DFT results

Experimentally, Ag2GeS3 (Cmc21) has a smallest direct gap of 2.13 eV (powder, UV-vis diffuse reflectance) and an optical gap of 2.04 eV (extrapolated as for an indirect gap, at an unstated temperature, by diffuse reflectance, on a polycrystalline sample). Experimentally, Ag2GeS3 (orthorhombic, Cmc21) has a density of 4.828 g/cm³ (calculated from lattice parameters, X-ray).
Q: What does HSE06 give for monoclinic Ag2GeS3 (No. 9)?
A: The calculated direct gap E_g^dir is 1.57 eV, the calculated SOC-corrected band gap is 1.56 eV, the mass density is 4.71 g/cm³ and the formation energy with respect to competing phases is -4 meV atom⁻¹.

Q: What does rVV10 give for Ti3Cu2In3 (P-62m) (+1.6% biaxial strain in the (0001) plane)?
A: The atomic volume is 18.1 Å³/atom.